Computed values

Calculations on Rb4CdBr6 (R-3c) with r²SCAN+rVV10 yield a volume of 35 Å³/atom. Measurements on it find a volume of 36.26 Å³/atom (diffraction).
Calculations on Ag3Zn4Al4 (P-1) with r2SCAN meta-GGA yield a volume of 16 Å³/atom.
With DFT-LDA, we obtain for Lu2CaO4 (Fd-3m, #227) a volume of 14 Å³/atom. When Lu2CaO4 (Pnma) is measured, the volume is 13.29 Å³/atom (diffraction).
With WC, we obtain for AlCoMnTa (F-43m, #216) (under an applied pressure of 3 GPa) a volume of 13 Å³/atom.
With r²SCAN+rVV10, we obtain for TlCsGeBr2Cl2 (I4mm, #107) a volume of 33 Å³/atom.
With r2SCAN meta-GGA, we obtain for Ag2TlPO4 (I222, #23) a volume of 15 Å³/atom.
Calculations on Sn5AlAu4 (C2/m, #12) with r2SCAN meta-GGA yield a volume of 24 Å³/atom.
With r2SCAN meta-GGA, we obtain for V12CrSi3 (Pmmm) a volume of 13 Å³/atom.
Calculations on TiSe (Pnma) with PET-OMat-S (machine-learned potential) yield a volume of 18 Å³/atom. In the lab, it shows a volume of 17.56 Å³/atom (diffraction).
Calculations on (NH4)2CdNi(SCN)6 (P21/c) with r²SCAN+rVV10 yield a volume of 15 Å³/atom. Experiment gives it a volume of 15.02 Å³/atom (90 K, diffraction).
Calculations on CoCaF6 (R-3, #148) with r²SCAN+U yield a volume of 13 Å³/atom.
Calculations on Au2Y (I4/mmm, #139) with PET-OMat (a learned potential that was trained on PBE), at its own relaxed structure and not DFT's yield a volume of 21 Å³/atom.
Calculations on C22H24N2O6 (P-1, #2) with r²SCAN+rVV10 yield a volume of 8 Å³/atom.
Calculations on W3RuO8 (Immm, #71) with SG4 yield a volume of 11 Å³/atom.
With r2SCAN meta-GGA, we obtain for RuLa5Ge2 (Pbam, #55) a volume of 29 Å³/atom.
With r²SCAN+rVV10, we obtain for C6H5ClN2O (P2_1/c, #14) a volume of 10 Å³/atom. Experiment gives it a volume of 11.26 Å³/atom (293 K, diffraction).